DFT results

[DFT-r2SCAN] Ba₃SrSb₂O₉ (P-1): S_vib at 50 K = 51 J/(mol K), S_vib at 100 K = 135 J/(mol K), S_vib at 200 K = 282 J/(mol K), S_vib at 298 K = 394 J/(mol K), S_vib at 600 K = 627 J/(mol K), S_vib at 1000 K = 812 J/(mol K)
[DFT-r2SCAN] CaZrV₂O₈ (I-4m2): S_vib at 50 K = 10 J/(mol K), S_vib at 100 K = 49 J/(mol K), S_vib at 200 K = 142 J/(mol K), S_vib at 298 K = 221 J/(mol K), S_vib at 600 K = 394 J/(mol K), S_vib at 1000 K = 538 J/(mol K)
[r2SCAN+U] ZnNiPt₂O₆ (Cmmm): S_vib at 50 K = 11 J/(mol K), S_vib at 100 K = 41 J/(mol K), S_vib at 200 K = 110 J/(mol K), S_vib at 298 K = 173 J/(mol K), S_vib at 600 K = 317 J/(mol K), S_vib at 1000 K = 437 J/(mol K)
[DFT-r2SCAN] Li₂BaMg(PO₄)₂ (P-3): S_vib at 50 K = 11 J/(mol K), S_vib at 100 K = 48 J/(mol K), S_vib at 200 K = 140 J/(mol K), S_vib at 298 K = 224 J/(mol K), S_vib at 600 K = 416 J/(mol K), S_vib at 1000 K = 580 J/(mol K)
[r2SCAN+rVV10] Ba₂Sb (I4/mmm): S_vib at 50 K = 39.6 J/(mol K), S_vib at 100 K = 82.8 J/(mol K), S_vib at 200 K = 132.0 J/(mol K), S_vib at 298 K = 161.4 J/(mol K), S_vib at 600 K = 213.6 J/(mol K), S_vib at 1000 K = 251.7 J/(mol K)
[r2SCAN+U+rVV10] RbMn₂Cl₅ (Cmcm): S_vib at 50 K = 40.8 J/(mol K), S_vib at 100 K = 115.2 J/(mol K), S_vib at 200 K = 227.2 J/(mol K), S_vib at 298 K = 301.6 J/(mol K), S_vib at 600 K = 437.6 J/(mol K), S_vib at 1000 K = 538.4 J/(mol K)
[r2SCAN+rVV10] AgInSiSe4 (I-4): S_vib at 50 K = 50.4 J/(mol K), S_vib at 100 K = 114.1 J/(mol K), S_vib at 200 K = 207.2 J/(mol K), S_vib at 298 K = 270.2 J/(mol K), S_vib at 600 K = 387.1 J/(mol K), S_vib at 1000 K = 475.3 J/(mol K)
[r2SCAN+U] CuCoAlO₄ (P4₁22): S_vib at 50 K = 2.8 J/(mol K), S_vib at 100 K = 16.8 J/(mol K), S_vib at 200 K = 60.2 J/(mol K), S_vib at 298 K = 104.3 J/(mol K), S_vib at 600 K = 206.5 J/(mol K), S_vib at 1000 K = 291.2 J/(mol K)
[DFT-r2SCAN] BaMoO₄ (barium molybdate) (I4₁/amd): S_vib at 50 K = 21.0 J/(mol K), S_vib at 100 K = 57.0 J/(mol K), S_vib at 200 K = 115.8 J/(mol K), S_vib at 298 K = 159.0 J/(mol K), S_vib at 600 K = 248.4 J/(mol K), S_vib at 1000 K = 320.4 J/(mol K); vs experiment: BaMoO4 (I41/a): standard entropy 142 J/(mol K) (precipitated)
[DFT-r2SCAN] MgZn₂As₂ (P-3m1): S_vib at 50 K = 21.5 J/(mol K), S_vib at 100 K = 66.5 J/(mol K), S_vib at 200 K = 136.5 J/(mol K), S_vib at 298 K = 183.0 J/(mol K), S_vib at 600 K = 268.0 J/(mol K), S_vib at 1000 K = 331.5 J/(mol K)
[DFT-r2SCAN] PrTaO₄ (praseodymium orthotantalate) (P2₁/c): S_vib at 50 K = 10.8 J/(mol K), S_vib at 100 K = 35.4 J/(mol K), S_vib at 200 K = 85.2 J/(mol K), S_vib at 298 K = 127.8 J/(mol K), S_vib at 600 K = 218.4 J/(mol K), S_vib at 1000 K = 291.6 J/(mol K)
[DFT-r2SCAN] V₄Co₅As₅ (I-4): S_vib at 50 K = 14 J/(mol K), S_vib at 100 K = 74 J/(mol K), S_vib at 200 K = 224 J/(mol K), S_vib at 298 K = 340 J/(mol K), S_vib at 600 K = 570 J/(mol K), S_vib at 1000 K = 745 J/(mol K)
[DFT-r2SCAN] NaSrRhH₆ (F-43m): S_vib at 50 K = 13.5 J/(mol K), S_vib at 100 K = 43.2 J/(mol K), S_vib at 200 K = 93.6 J/(mol K), S_vib at 298 K = 132.3 J/(mol K), S_vib at 600 K = 228.6 J/(mol K), S_vib at 1000 K = 320.4 J/(mol K)
[DFT-r2SCAN] Y₃InO₆ (Cmc2₁): S_vib at 50 K = 13 J/(mol K), S_vib at 100 K = 51 J/(mol K), S_vib at 200 K = 137 J/(mol K), S_vib at 298 K = 210 J/(mol K), S_vib at 600 K = 364 J/(mol K), S_vib at 1000 K = 487 J/(mol K)
[DFT-r2SCAN] eta-TiNi₃: S_vib at 50 K = 3.6 J/(mol K), S_vib at 100 K = 24.0 J/(mol K), S_vib at 200 K = 70.4 J/(mol K), S_vib at 298 K = 104.8 J/(mol K), S_vib at 600 K = 171.2 J/(mol K), S_vib at 1000 K = 221.6 J/(mol K); vs experiment: standard entropy 104.6 J/(mol K) (298 K)
[r2SCAN+rVV10] K₃I₂Br (P-3m1): S_vib at 50 K = 66.0 J/(mol K), S_vib at 100 K = 145.2 J/(mol K), S_vib at 200 K = 241.2 J/(mol K), S_vib at 298 K = 299.4 J/(mol K), S_vib at 600 K = 403.2 J/(mol K), S_vib at 1000 K = 479.4 J/(mol K)
[DFT-r2SCAN] Ba2GdNbO6 (I4/m): S_vib at 50 K = 29 J/(mol K), S_vib at 100 K = 89 J/(mol K), S_vib at 200 K = 193 J/(mol K), S_vib at 298 K = 271 J/(mol K), S_vib at 600 K = 430 J/(mol K), S_vib at 1000 K = 553 J/(mol K)
[DFT-r2SCAN] HgGa₄As₄S (R3m): S_vib at 50 K = 52 J/(mol K), S_vib at 100 K = 129 J/(mol K), S_vib at 200 K = 258 J/(mol K), S_vib at 298 K = 347 J/(mol K), S_vib at 600 K = 515 J/(mol K), S_vib at 1000 K = 641 J/(mol K)
[r2SCAN+rVV10] Na₂PbI₄ (Cmmm): S_vib at 50 K = 86.1 J/(mol K), S_vib at 100 K = 179.2 J/(mol K), S_vib at 200 K = 291.2 J/(mol K), S_vib at 298 K = 359.1 J/(mol K), S_vib at 600 K = 480.2 J/(mol K), S_vib at 1000 K = 569.1 J/(mol K)
[DFT-r2SCAN] ZnSeO₃ (zinc selenite) (P2₁/c): S_vib at 50 K = 11.5 J/(mol K), S_vib at 100 K = 35.5 J/(mol K), S_vib at 200 K = 79.0 J/(mol K), S_vib at 298 K = 114.0 J/(mol K), S_vib at 600 K = 189.0 J/(mol K), S_vib at 1000 K = 249.5 J/(mol K); vs experiment: ZnSeO3 (phase not stated): standard entropy 23.5 cal/(mol K) (298 K)
[DFT-r2SCAN] NaYRuH₆ (F-43m): S_vib at 50 K = 6.3 J/(mol K), S_vib at 100 K = 28.8 J/(mol K), S_vib at 200 K = 72.9 J/(mol K), S_vib at 298 K = 110.7 J/(mol K), S_vib at 600 K = 205.2 J/(mol K), S_vib at 1000 K = 297.0 J/(mol K)
[DFT-r2SCAN] CdIn₂GeN₄ (I-42m): S_vib at 50 K = 15.2 J/(mol K), S_vib at 100 K = 51.2 J/(mol K), S_vib at 200 K = 116.8 J/(mol K), S_vib at 298 K = 171.2 J/(mol K), S_vib at 600 K = 289.6 J/(mol K), S_vib at 1000 K = 386.4 J/(mol K)
[r2SCAN+rVV10] ordered MoTe₀.₅Se₁.₅ (P-6m2): S_vib at 50 K = 7.8 J/(mol K), S_vib at 100 K = 27.6 J/(mol K), S_vib at 200 K = 64.8 J/(mol K), S_vib at 298 K = 91.2 J/(mol K), S_vib at 600 K = 141.6 J/(mol K), S_vib at 1000 K = 179.1 J/(mol K)
[DFT-r2SCAN] hexagonal yttrium hydroxide (Y(OH)3): S_vib at 50 K = 4.9 J/(mol K), S_vib at 100 K = 20.3 J/(mol K), S_vib at 200 K = 61.6 J/(mol K), S_vib at 298 K = 100.1 J/(mol K), S_vib at 600 K = 186.9 J/(mol K), S_vib at 1000 K = 259.7 J/(mol K); vs experiment: standard entropy 99.19 J/(mol K) (298.15 K, low-temperature calorimetry)